Within r2SCAN meta-GGA, SrCa2F7 (Cm) is found to have a modulus of rigidity (G) of 36.1 GPa, an E-modulus of 94.1 GPa, a Poisson's ratio of 0.30, a calculated density of 3.74 g/cm3, a B of 78.6 GPa and a universal anisotropic index of 0.30.
Within r²SCAN+U, In2Mn2O7 (Fd-3m, no. 227) is found to have a Curie point of 131 K, a mean-field critical temperature of 191 K, a Curie–Weiss temperature of 191 K, an energy span of the magnon dispersion of 44 meV, a spin-wave stiffness constant D of 72 meV Å² and an A_exch of 1.5 pJ/m. When it is measured, the Curie temperature is 120 K (pyrochlore) and the Curie-Weiss temperature is 155 K.
In2PdYb (Cmcm, no. 63) was studied in r2SCAN meta-GGA, where its R(450 nm) equals 54 %, its R(550 nm) equals 53 %, its R(633 nm) equals 54 % and its R(650 nm) equals 56 %.
Zr3SnO8 (P-43m) was studied in r2SCAN meta-GGA, where its V/N equals 11.2 Å3/atom.
Within r²SCAN+rVV10 and r²SCAN, La2SeS2 (P-3m1) is found to have a frequency of the strongest IR mode of 240 cm-1, a maximum IR mode intensity of 1316 km/mol, a summed IR intensity ΣI_IR of 2343 km/mol and a frequency of the highest polar LO mode of 316 cm-1.
BaO8P2Si (R-3m, no. 166) was studied in r2SCAN meta-GGA, where its CBM effective mass equals 0.70 m₀.
Within r²SCAN+rVV10, Fe4PdPt (F-43m, no. 216) (uniaxially strained by +2% along [001], zero transverse strain) is found to have a magnetization M of 2.00 μ_B/atom.
Within r²SCAN+SOC, Ba3S5Ti (I4/mcm, no. 140) is found to have an undoped electrical conductivity over relaxation time along the a axis at 900 K of 0.00018 ×10¹⁸ per Ω m s and a c-axis electrical conductivity per relaxation time σ/τ of the undoped material at 900 K of 0.00035 ×10¹⁸ per Ω m s.
A neutral tantalum-site vacancy in Se5TaTeZr2 (P1, no. 1) (vs. pure elements, 36 atoms/cell) was studied in rVV10, where its energy of formation equals 2.27 eV.
Within r²SCAN with HSE06 band edges, a substitutional fluorine impurity at the sulfur site in Bi3In5S12 (C2/m, no. 12) (4i, frac. coords. 0.19 0 0.35, growth conditions minimizing the defect's E_form) is found to have a defect formation energy at mid-gap of -0.16 eV.
Mg4N12P6Te (I-43m, no. 217) was studied in r2SCAN meta-GGA, where its one-dimensional r.m.s. amplitude of vibration of magnesium atoms at 298 K equals 0.081 Å, its one-dimensional r.m.s. amplitude of vibration of phosphorus atoms at 298 K equals 0.054 Å, its one-dimensional r.m.s. amplitude of vibration of nitrogen atoms at 298 K equals 0.070 Å and its one-dimensional r.m.s. amplitude of vibration of tellurium atoms at 298 K equals 0.088 Å.
Within r2SCAN meta-GGA, Ir3La8 (R-3, no. 148) is found to have a N(EF) with SOC of 1.02 per eV per atom and an atomisation energy per atom including spin-orbit effects of 5.04 eV atom⁻¹.
Within r2SCAN meta-GGA, Hg4Se2Te5Zn3 (R3m, no. 160) ((11-20) biaxial strain, ε = +1.6%) is found to have a perpendicular strain ε⊥ along the (11-20) normal of -1.428 %.
Within DFT (PBEsol), Rb3Sc3Se2Te4 (C2/m, no. 12) is found to have a ΔEf of -1.35 eV atom⁻¹.
C3H11ClNOP (P-1, no. 2) was studied in r²SCAN+rVV10, where its magnitude of the Cl quadrupole coupling constant equals 4.99 MHz and its highest-frequency Cl NQR line equals 2.55 MHz.
AlCuSe4Sn (I-4, no. 82) was studied in r²SCAN+rVV10, where its average phonon frequency of the Cu atoms equals 117 cm-1, its average phonon frequency of the Al atoms equals 309 cm-1, its average phonon frequency of the Sn atoms equals 141 cm-1 and its average phonon frequency of the Se atoms equals 148 cm-1.